{"formula": "rhombohedral Sc3N2H3", "sg": "R-3m", "xc": "r²SCAN", "net magnetization [μ_B/atom]": 0.0}
{"formula": "tetragonal Rb2PdI2Br4", "sg": "I4/mmm", "case": "valence-band holes", "xc": "r²SCAN + spin-orbit coupling", "remark": "The undoped crystal's own electrons and holes change the coefficient by 10 μV/K or more up to 10¹⁸ per cm³ at 300 K, up to 10¹⁹ at 600 K and up to 10²⁰ at 900 K, and the second set's often at heavier doping and lower temperature too. Those values, of which some even have their sign reversed, hang on the gap, and on giving electrons and holes the same relaxation time. r2SCAN usually makes a gap too narrow. HSE06 gives these bands a gap of 0.85 eV", "thermoelectric power at 300 K and a carrier density of 1e+18 cm⁻³ [μV/K]": 483, "thermoelectric power at 300 K and a carrier density of 1e+19 cm⁻³ [μV/K]": 314, "thermoelectric power at 300 K and a carrier density of 1e+20 cm⁻³ [μV/K]": 153, "thermoelectric power at 300 K and a carrier density of 1e+21 cm⁻³ [μV/K]": 57}
{"formula": "cubic CoPt3(110) surface", "sg": "Pm-3m", "case": "CoPt termination above 2 Pt", "xc": "r²SCAN", "electron work function [eV]": 4.8}
{"formula": "tetragonal LaNbRu", "sg": "P4/nmm", "xc": "r²SCAN", "lightness in the CIE L*a*b* color space": 78, "CIELAB red-green coordinate a*": 0.00, "CIE b*": 1, "chroma C*": 1}
{"formula": "WMoSe3S", "sg": "P-6m2", "xc": "r²SCAN+rVV10", "S 3p orbital occupancy per atom": 4.3, "normalized first moment of the occupied S 3p projected density of states about the VBM [eV]": -4.36}
{"formula": "orthorhombic Sr2Zn2In", "sg": "Cmmm", "xc": "r²SCAN", "interband ε2 at 3 eV": 6.7, "interband ε2 at 5 eV": 3.4}
{"formula": "rhombohedral HgCd4Se5", "sg": "R3m", "xc": "HSE06+D3", "computed bandgap [eV]": 1.0}
{"formula": "monoclinic SrPoO3·H2O", "sg": "P2_1/c", "xc": "r²SCAN+rVV10", "E_hull [meV atom⁻¹]": 6, "E_coh [eV/atom]": 4.24, "theoretical density [g cm⁻³]": 5.60, "ΔEf with SOC [eV/atom]": -1.619}
{"formula": "SrAl2C2", "sg": "P-3m1", "xc": "r²SCAN", "hole effective mass in the ab plane [m0]": 0.66, "hole effective mass along the c axis [m0]": 1.4}
{"formula": "rhombohedral SrLa2Zn2Ga2", "sg": "R-3m", "xc": "r²SCAN", "optical absorption per unit volume of a small spherical particle in water between 400 and 700 nm [μm²/μm³]": 13, "optical absorption per unit volume of a small spherical particle in water between 700 and 1350 nm [μm²/μm³]": 3.5}
{"formula": "Mg3Pd4Si", "sg": "P4/mmm", "xc": "r²SCAN+rVV10", "net magnetization [μ_B/atom]": 0.0}
{"formula": "monoclinic CsScBr4", "sg": "C2/c", "xc": "r²SCAN+rVV10", "hole effective mass along the b axis [m0]": 2.0, "mh at 10° to [001] [m0]": 2.5, "hole effective mass at 10° from the a* axis [m0]": 4.9}
{"formula": "Sn(IO3)4", "sg": "P-1", "case": "Cl on O's site, site 2i at 0.27 0.14 0.55", "xc": "HSE06", "(1+/1−) transition level above the valence band [eV]": 2.61, "(1+/1−) transition level below the conduction band [eV]": 1.60}
{"formula": "scheelite-type SmAsO4", "xc": "r²SCAN", "remark": "4f levels left out", "E_hull [meV atom⁻¹]": 0.0, "theoretical density [g cm⁻³]": 6.52}
{"formula": "monoclinic Mg2Te2O7", "sg": "Cm", "xc": "r²SCAN", "electron density-of-states effective mass [m0]": 1.3, "CB effective density of states at 300 K [cm^-3]": 3.7e+19, "energy separation to the next conduction band [eV]": 1.78, "mh* [m0]": 2.2, "mdh* [m0]": 5.5, "valence band effective density of states Nv at 300 K [cm^-3]": 3.2e+20}
{"formula": "BiTaO4", "sg": "Pnna", "xc": "r²SCAN", "⟨q_Bader⟩(Bi) [e]": 2.00, "⟨q_Bader⟩(Ta) [e]": 3.05, "⟨q_Bader⟩(O) [e]": -1.26}
{"formula": "Ba2ZnNbO6", "sg": "Fm-3m", "xc": "r²SCAN", "intraband plasma frequency [eV]": 2.34, "square root of the mean-square Fermi velocity [×10⁵ m/s]": 2.40, "ρ0λ product [×10⁻¹⁶ Ω m²]": 25.4, "degree of transport spin polarisation [%]": -99}
{"formula": "monoclinic Mg2VI6", "sg": "C2/m", "case": "two-dimensional structure, 1 layer", "xc": "HSE06+D3(BJ)", "surface electron affinity [eV]": 2.5}
{"formula": "orthorhombic KGaSb4", "sg": "Pnma", "xc": "r²SCAN+rVV10", "modulus of elasticity in shear [GPa]": 19, "Young's modulus E [GPa]": 45}
{"formula": "Cs2KFeF6", "sg": "Fm-3m", "xc": "HSE06", "ε_inf": 2.25, "refractive index": 1.50, "linear birefringence": 0.000, "reflectance R (hν < Eg)": 0.040, "electronic polarizability [Å³ per formula unit]": 13.0}
{"formula": "monoclinic TaAs2", "sg": "C2/m", "case": "electrons in the conduction band", "xc": "HSE06 + spin-orbit coupling", "thermoelectric power at 300 K and a carrier density of 1e+18 cm⁻³ [μV/K]": -15, "thermoelectric power at 300 K and a carrier density of 1e+19 cm⁻³ [μV/K]": -29, "thermoelectric power at 300 K and a carrier density of 1e+20 cm⁻³ [μV/K]": -70, "thermoelectric power at 300 K and a carrier density of 1e+21 cm⁻³ [μV/K]": -25}
{"formula": "monoclinic Mg(HSeO3)2", "sg": "P2_1/c", "xc": "r²SCAN", "mean static relative permittivity εs": 5.8, "mean polar phonon frequency [meV]": 70, "average phonon energy ⟨ħω⟩ [meV]": 75}
{"formula": "Ca3Al2Sb4", "sg": "Pnnm", "case": "temperature: 900, bands: hse06, carriers: holes, doping: 19", "xc": "perturbation theory (r²SCAN)", "high-frequency dielectric constant used as input to AMSET": 10.5}
{"formula": "rhombohedral ZnInGaO4", "sg": "R3m", "xc": "HSE06", "computed smallest direct gap [eV]": 2.99, "computed band gap with SOC [eV]": 2.98, "experimental value": "ZnInGaO4 (R-3m): band gap = 3.5 eV (single crystal)"}
{"formula": "Rb2LiInP2", "sg": "Ibam", "xc": "r²SCAN+rVV10", "shortest In–P bond length [Å]": 2.62, "shortest Li–P bond length [Å]": 2.72, "shortest Rb–P bond length [Å]": 3.41}
{"formula": "hemimorphite (Zn4Si2O7(OH)2·H2O)", "xc": "r²SCAN", "E_form [eV/atom]": -1.9, "experimental value": "formation enthalpy = -3865 kJ/mol for Zn4Si2H4O10 (298.15 K, melt solution calorimetry)"}
{"formula": "rhombohedral Zn3GaRhO6", "sg": "R3m", "case": "electrons in the conduction band", "xc": "HSE06 + spin-orbit coupling", "thermoelectric power at 900 K and a carrier density of 1e+18 cm⁻³ [μV/K]": -502, "thermoelectric power at 900 K and a carrier density of 1e+19 cm⁻³ [μV/K]": -306, "thermoelectric power at 900 K and a carrier density of 1e+20 cm⁻³ [μV/K]": -129}
{"formula": "Ca3(SeO4)(TeO3)2", "sg": "P21", "case": "at 300 K", "xc": "r²SCAN", "intragranular κ_lat along the a axis (grain size 100 nm) [W/(m K)]": 0.53, "κL along b in a single 100 nm grain [W/(m K)]": 1.1, "intragrain lattice thermal conductivity along c for a grain size of 100 nm [W/(m K)]": 0.88}
{"formula": "monoclinic SnSb7", "sg": "Pm", "xc": "r²SCAN+rVV10", "elastic constant C44 [GPa]": 31.6, "elastic constant C55 [GPa]": 19.5, "elastic constant C66 [GPa]": 18.5, "elastic constant C15 [GPa]": 17.1, "elastic constant C25 [GPa]": 5.7, "elastic constant C35 [GPa]": 6.2}
{"formula": "orthorhombic Sc2MgGa3", "sg": "Fmmm", "xc": "r²SCAN", "intraband plasma frequency [eV]": 3.47, "square root of the mean-square Fermi velocity [×10⁵ m/s]": 4.35, "ρ0λ product [×10⁻¹⁶ Ω m²]": 19.4, "lowest plasma frequency ωp [eV]": 3.06, "ωp,max [eV]": 3.79, "best-axis ρλ [×10⁻¹⁶ Ω m²]": 16.5}
{"formula": "cubic Ca3Rh4Si4", "sg": "I-43m", "xc": "r²SCAN", "electric field gradient Vzz at Si [×10²¹ V/m²]": -4.81, "(Vxx − Vyy)/Vzz at the Si site": 0.00}
{"formula": "trigonal In2Al4N3Sb3", "sg": "P3m1", "xc": "PBEsol", "near-Fermi-level density of states (DOS, window half-width ≈ 0.4 eV) [states/eV per atom]": 0.255}